At the HISS level, C15 LaOs2 (space group Fd-3m) shows a volume of 18.9 Å³ per atom. In experiments on it, the volume is 19.29 Å³/atom (diffraction). According to SevenNet-0 (machine-learned potential), CuSe2F (space group C2221) (remark: doubtful: it relaxed to a cell whose proportions differ from the given one's by over 8%) has a volume of 19.1 Å³ per atom. According to r²SCAN, ordered InAs0.5Sb0.5 (space group Pmm2) has a volume of 31.8 Å³ per atom. According to BLYP, fluorite TbO2 (4f electrons in the valence) has a volume of 13.0 Å³ per atom. As measured, it has a volume of 11.85 Å³/atom (diffraction). According to LDA, Ti5Mo3 (space group P4/mmm) (-2.25% uniaxial strain along [001]) has a volume of 15.2 Å³ per atom. At the r²SCAN level, Ti3ON (space group R3c) shows a volume of 11.1 Å³ per atom. At the r2SCAN+rVV10 level, Ba2In2Sb2P (space group P-1) shows a volume of 31.4 Å³ per atom. According to SOGGA, TaTi3C2Si2 (space group Pmm2) has a volume of 13.4 Å³ per atom. According to r²SCAN, BaBi2PdO5 (space group P4/mbm) has a volume of 15.1 Å³ per atom. According to PET-OMat-S (machine-learned potential), CrIr3 (space group Pm-3m) (-0.75% biaxial strain in the (110) plane) has a volume of 13.8 Å³ per atom. At the r²SCAN level, shcherbinaite (V2O5) shows a volume of 12.7 Å³ per atom. In experiments on V2O5 (Pmmn), the volume is 12.65 Å³/atom (diffraction). At the HSE level, Zr4GeSi (space group I422) shows a volume of 19.6 Å³ per atom. At the TM level, BaBiN3 (space group Pm-3m) shows a volume of 16.8 Å³ per atom. At the r²SCAN level, Na4Y3BiS8 (space group R-3m) shows a volume of 23.0 Å³ per atom. According to r²SCAN, HfAuZn11 (space group C2/m) has a volume of 14.9 Å³ per atom. According to r²SCAN, NbVB2 (space group Amm2) has a volume of 10.3 Å³ per atom. At the r2SCAN+rVV10 level, In2SnS (space group I-42d) shows a volume of 30.5 Å³ per atom. According to r²SCAN, Y2Fe2Rh3B4 (space group Fmmm) has a volume of 13.2 Å³ per atom. At the r²SCAN level, Ca3Rh2 (space group R-3) shows a volume of 24.1 Å³ per atom. At the r2SCAN+rVV10 level, Tl2RuBr2Cl4 (space group C2/m) shows a volume of 26.6 Å³ per atom. At the r²SCAN level, Sr3Co2Ni4P6 (space group Immm) shows a volume of 16.7 Å³ per atom. At the r2SCAN+U+rVV10 level, Na2VCl5 (space group C2/m) shows a volume of 24.7 Å³ per atom. At the r²SCAN level, Rb2PtAuO4 (space group Amm2) shows a volume of 21.8 Å³ per atom. At the r²SCAN level, ErPdIn (space group P-62m) shows a volume of 21.2 Å³ per atom.